First-principles data

Li$_2$AuSn (space group F$\bar{4}$3m, No. 216) by PBEsol -> mean atomic volume 16.7 A^3/atom [experiment: volume = 16.68 Å³/atom (diffraction)]
PbAs$_2$O$_6$ (space group P$\bar{3}$1m, No. 162) by PBEsol -> incompressibility 124 GPa
Mg$_3$As$_2$ (space group C2/m, No. 12) by PBEsol -> incompressibility 57 GPa
Fe2AlB2 (space group Cmmm) by PBE -> mass per unit volume 5.81 g/cm3, decomposition energy ΔE$_d$ (compound minus competing phases) -34 meV per atom, cohesive energy E$_c$ 5.55 eV per atom, electronic DOS g(E$_F$) 0.37 per eV per atom
PtAu$_2$ (space group I4/mmm, No. 139) by r2SCAN -> mean atomic volume 16.8 A^3/atom
Ga4P2AsSb (space group I-4) by GFN1-xTB (tight binding) -> mean atomic volume 24.2 A^3/atom
Pd$_4$Al$_3$Si (space group R3, No. 146) by r2SCAN -> integrated solar absorptance A$_{sol}$ of an optically flat surface 47 %, −ε$_1$/ε$_2$ at 633 nm 0.00, optical reflectivity at a wavelength of 633 nm 50 %, visible light transmission (VLT) at 10 nm film thickness 22 %, difference in %R between polarizations (λ = 633 nm) 3 points
Ca$_3$Cr$_2$O$_4$Br$_2$ (space group I4/mmm, No. 139) by r2SCAN+rVV10 -> total magnetic moment per atom 0.00 μ_B/atom
Sm$_2$Pt$_2$Ag (space group P4/mbm, No. 127) by PBE (remark: 4f moments left out) -> total magnetic moment per atom 0.00 μ_B/atom
Ga$_3$P$_3$H$_2$ (space group R3m, No. 160), two-dimensional (2D) nanosheet, 1 layer by PBE+D3(BJ) -> energy of cleavage 0.34 J m⁻²
Na$_2$AgAs (space group Cmcm, No. 63) by r2SCAN+rVV10 -> mean atomic volume 22.3 A^3/atom [experiment: Na2AgAs (C2221): volume = 22.60 Å³/atom (diffraction)]
RbTl$_4$Br$_5$ (space group P4/mmm, No. 123), start: r²SCAN by G0W0@r2SCAN -> smallest direct energy gap from single-shot GW with r²SCAN orbitals and eigenvalues 3.67 eV, energy of the minimum direct gap above E$_g$ in r²SCAN-based G₀W₀ 0.03 eV
B1 NbC by r2SCAN -> density of states N(E) averaged over approximately E$_F$ ± 0.4 eV 0.351 states/eV per atom, isotropically averaged Drude plasma energy 7.661 eV, ρ$_{0λ}$ averaged over transport directions 7.148 10⁻¹⁶ Ω m²
BeSiAs$_2$ (space group P$\bar{4}$m2, No. 115) by DD-r2SCANH with spin-orbit coupling -> computed E$_g$ 1.33 eV
Ag2TeBr4 (space group P-1) by HSE06 -> computed E$_g$^dir 1.51 eV
SrCrO$_2$ (space group Cmcm, No. 63), start: r²SCAN by G0W0@r2SCAN -> QP gap E$_g$ from r2SCAN-based G0W0 2.22 eV, minimum spin-conserving direct band gap (r2SCAN+G0W0) 2.25 eV, exchange splitting of the conduction band minimum from G0W0 on top of r2SCAN 0.00 eV, valence band edge spin splitting (G0W0 on r2SCAN) 0.00 eV
rock-salt MgS by PBE -> modulus of rigidity (Hill average) 52.25 GPa, isotropic Young's modulus in the Voigt–Reuss–Hill (VRH) scheme 127.2 GPa, C$_{11}$ 140.7 GPa, C$_{12}$ 41.87 GPa, C$_{44}$ 54.23 GPa
TaWMo$_2$ (space group F$\bar{4}$3m, No. 216) by r2SCAN -> incompressibility 267 GPa
LiScSn$_2$ (space group P4/mmm, No. 123) by r2SCAN -> total magnetic moment per atom 0.00 μ_B/atom
Ta$_2$NbAu (space group P4$_2$/mmc, No. 131) by r2SCAN -> mean atomic volume 17.7 A^3/atom
NaPCO (space group R3m, No. 160) by PBE0@PBE -> computed direct band gap 4.919 eV
Mg4PdZn (space group C2/m) by PBE -> formation enthalpy -0.30 eV per atom
Fe$_2$VS$_4$ (space group Cc, No. 9) by r2SCAN+rVV10 -> total magnetic moment per atom 0.00 μ_B/atom
SrTiN$_2$ (space group P4/nmm, No. 129) by PET-OMAD -> (∂P/∂T)_V at 300 K (MLIP) 2.39 MPa/K
Bi$_2$Te$_3$ (space group R$\bar{3}$m, No. 166), two-dimensional (2D) nanosheet, 3 layers by PBE+D3(BJ) -> energy of cleavage 0.46 J m⁻²
rock-salt SrS (space group Fm$\bar{3}$m, No. 225) by PBE+D3(BJ) -> mean atomic volume 26.8 A^3/atom [experiment: volume = 27.26 Å³/atom (diffraction)]
VRe$_2$ (space group P$\bar{3}$m1, No. 164) by r2SCAN -> total magnetic moment per atom 0.00 μ_B/atom
B11 TiAg (space group P4/nmm), (100) surface, 8.7 Å film by SevenNet-0 (machine-learned potential) -> surface formation energy 1.42 J m⁻²
LaIrH$_3$ (space group Cmcm, No. 63), no spin by r2SCAN -> formation enthalpy -0.66 eV per atom
GeSiC2 (space group P-4m2), +0.5% uniaxial strain along [001] by mBJ+SOC -> directional harmonic mean hole mass ⟨1/m$_h$*⟩⁻¹ 0.441 m_e
Li$_2$NiN (space group P4/mmm, No. 123) by r2SCAN -> maximum magnetic moment on an individual atom 0.45 μ_B, magnetization 0.00 T, absolute DOS spin polarization at E$_F$ 0.0 %, ferromagnetic stabilization energy relative to the lowest competing magnetic order -18 meV per magnetic atom
SnPO3F (space group P-3) by HSE06 -> computed E$_g$ 3.78 eV